crystal, symmetry, system, theory, remark, result, experimental value
TiCoSi, P4/nmm, at 10 GPa, SevenNet-l3i5 (machine-learned potential), -, lowest optical phonon frequency at Γ (imaginary shown as negative) 140.0 cm^-1, -
CS₂V₆, "C2/m, no. 12", "neutral vanadium monovacancy, 4i site at (0.35, 0, 0.57), V-rich conditions", r²SCAN, -, formation energy without structural relaxation 1.92 eV; net moment change 0.0 μB, -
BiNbO₄, "Cmc2₁, no. 36", biaxially strained by -1% in the (001) plane, r²SCAN, without LO-TO splitting, top zone-centre optical mode 878 cm^-1, "unstrained BiNbO4 (Pnna): highest zone-centre phonon 894 cm⁻¹ (powder, Raman scattering at room temperature)"
Cl₆MoRb₂, "R3̄m, no. 166", -, r2SCAN+U+rVV10, -, rubidium 4p occupation number per atom 6.0; occupied Rb 4p band center relative to the valence band maximum -9.04 eV; molybdenum 4d occupation number per atom 4.4; chlorine 3p occupation number per atom 5.5; occupied Cl 3p band center relative to the valence band maximum -2.01 eV, -
Sn2OF2, C2/m, -, r2SCAN+rVV10, -, mean onsite force constant of the tin atoms 173 N/m; mean onsite force constant of the oxygen atoms 189 N/m; mean onsite force constant of the fluorine atoms 59 N/m, -
Cs₃F₅Mn, "I4/mcm, no. 140", -, r2SCAN+U, -, m_e* 0.54 m0, -
KVSbI6, P312, -, r2SCAN+U+rVV10, -, magnitude of the V quadrupole coupling constant 0.126 MHz; highest V NQR frequency 0.027 MHz; Sb-site V_zz 1.10 ×10²¹ V/m²; EFG asymmetry parameter η at the Sb site 0.14; magnitude of the Sb quadrupole coupling constant 14.5 MHz; highest Sb NQR frequency 4.32 MHz, -
C₈H₁₂Cl₆N₄O₂Re, "P2₁/c, no. 14", -, r2SCAN+rVV10, -, magnitude of the O quadrupole coupling constant 9.05 MHz; highest O NQR frequency 2.50 MHz, -
Co₆Fe, "C2/m, no. 12", -, "r2SCAN, harmonic", -, "maximum phonon energy ħω_max (r²SCAN) 305 cm^-1; softest cell-doubling zone-boundary phonon in r2SCAN (imaginary frequencies given as negative) 109 cm^-1; upper-to-lower edge frequency ratio of the lowest phonon band gap (r2SCAN, 1 if no gap) 1; volumetric heat capacity at 298 K in the harmonic approximation (r2SCAN) 3.413 MJ/(m³·K)", -
GeAsSe, C2/m, -, r2SCAN+rVV10, -, shear modulus G 16.9 GPa; E 41.9 GPa; Poisson's coefficient ν 0.24; mass density 5.04 g/cm^3; inverse volume compressibility 23.4 GPa; universal anisotropic index 4.6, "GeAsSe (Pnna): density 5.03 g/cm³ (X-ray density, X-ray diffraction)"
Ge₃La₂Ni₄Zn, "P4̄m2, no. 115", -, r²SCAN, -, cell volume per atom 17.0 Å^3/atom, -
MgSi₄Sr, "P6/mmm, no. 191", -, HSE, -, calculated bandgap 0.00 eV, -
F₉K₅Np, "Cmc2₁, no. 36", -, r2SCAN+U, -, potassium 3p occupation number per atom 6.0; occupied K 3p band center relative to the valence band maximum -11.59 eV; neptunium 6d occupation number per atom 1.2; occupied Np 6d band center relative to the valence band maximum -4.16 eV; neptunium 5f occupation number per atom 3.6; occupied Np 5f band center relative to the valence band maximum -0.86 eV, -
AgAlScZn, "F4̄3m, no. 216", -, HSE, -, lowest optical phonon frequency at Γ (imaginary shown as negative) 120.0 cm^-1, -
Co₄IrPd₃, "Immm, no. 71", -, r²SCAN, -, mass density 11.90 g/cm^3; mean nearest-neighbour (NN) spacing 2.566 Å; lattice constant a 3.756 Å; unit cell dimension b 3.821 Å; lattice constant c 14.53 Å; ⟨d⟩ from the Ir site to its 12 NNs 2.698 Å, -
B3 BeSe, -, -, r²SCAN, -, shear modulus G 57 GPa; E 138 GPa, -
Sc2WRh9, P4/mmm, -, r²SCAN, -, "Drude plasma frequency 4.78 eV; Fermi-surface rms average of v_F 3.73 ×10⁵ m/s; interconnect figure of merit ρλ 9.31 ×10⁻¹⁶ Ω m²; ω_p,min 4.31 eV; largest principal plasma frequency 5.00 eV; ρλ product along the best axis 8.47 ×10⁻¹⁶ Ω m²", -
LiTl3U2S6, C2/m, -, r2SCAN+rVV10, -, sulfur 3p occupation number per atom 4.5; centroid of the occupied S 3p PDOS (E_F = 0) -3.22 eV, -
MnMoSc₂, "P4mm, no. 99", -, r²SCAN, -, formation energy from the elements 0.11 eV/atom, -
K2ZnTe2, Ibam, electrons, r2SCAN+SOC, -, thermopower S with 1e+18 carriers/cm³ at 600 K -586 μV K⁻¹; thermopower S with 1e+19 carriers/cm³ at 600 K -388 μV K⁻¹; thermopower S with 1e+20 carriers/cm³ at 600 K -199 μV K⁻¹; thermopower S with 1e+21 carriers/cm³ at 600 K -78 μV K⁻¹, -
P₄Pt₃, "P2₁/c, no. 14", -, r2SCAN+rVV10, -, mass density 10.68 g/cm^3; energy above the lowest-energy combination of other phases 69 meV per atom; cohesive energy E_c 5.29 eV/atom; DOS at E_F 0.18 per eV per atom, -
Cu₂S₄SnZn, "I4̄, no. 82", electrons, HSE06+SOC, -, largest ratio of power factor to scattering time at 300 K 3.6 ×10¹⁰ W/(m K² s); largest ratio of power factor to scattering time at 600 K 12 ×10¹⁰ W/(m K² s); largest ratio of power factor to scattering time at 900 K 21 ×10¹⁰ W/(m K² s), -
Ge₂Lu₂O₇, "P1̄, no. 2", "germanium monovacancy, Wyckoff site 2i, x = 0.3, y = 0.33, z = 0.73", r2SCAN with HSE06 band edges, further charges may be stable, (2+/3+) CTL above the VBM 1.06 eV; (2+/3+) CTL below the CBM 4.24 eV; (1+/2+) CTL above the VBM 1.55 eV; (1+/2+) CTL below the CBM 3.75 eV; (0/1+) CTL above the VBM 1.80 eV; (0/1+) CTL below the CBM 3.50 eV, -
NaMg3AlMo5O20, P-1, -, r²SCAN, -, Mo–O nearest-neighbor distance 1.72 Å; Al–O nearest-neighbor distance 1.86 Å; Mg–O nearest-neighbor distance 2.01 Å; Na–O nearest-neighbor distance 2.25 Å, -
EuGe2-type BaSi₂, -, under 2 GPa pressure, GGA-PBEsol, -, product of resistivity and electron mean free path along the c direction 24.68 10⁻¹⁶ Ω m², -
F₉K₃Mg₂Zn, "P3̄m1, no. 164", -, r²SCAN, -, conduction-band effective mass parallel to the ab plane 0.56 m0; effective electron mass in the c direction 0.60 m0, -
Al₂Mg₂S₅(0001), "P3̄m1, no. 164", -, band alignment in G0W0 (on r2SCAN's bands), -, "IP (G0W0, most stable surface) 6.74 eV; surface electron affinity from one-shot GW 2.90 eV", -
Al₂PdRu, "P4/mmm, no. 123", -, r²SCAN, -, R at λ = 450 nm 39 %; R at λ = 550 nm 48 %; R at λ = 633 nm 51 %; R at λ = 650 nm 51 %, -
Br₂CdFTl, "P2₁/m, no. 11", -, r2SCAN+rVV10, -, ΔE_hull 50 meV per atom; cohesive energy E_c 2.92 eV/atom; mass density 6.15 g/cm^3; spin-orbit-corrected formation energy per atom -1.377 eV/atom, -
ZrGa3, I4/mmm, -, r²SCAN, -, "absorption cross section per particle volume (C_abs/V) for a small sphere immersed in water, 400 to 700 nm 7.0 μm²/μm³; absorption cross section per particle volume (C_abs/V) for a small sphere immersed in water, 700 to 1350 nm 4.9 μm²/μm³", -
HfZrZnIn, I4/mmm, at 5 GPa, PET-MAD-S 1.6 (machine-learned potential), without LO-TO splitting, top zone-centre optical mode 221 cm^-1, -
Fd-3m TiW(110) [bcc (110)] on F-43m ScAuSn(110), -, -, r2SCAN+rVV10, this method failed a lab check: work of separation, separation work 3.75 J m-2, -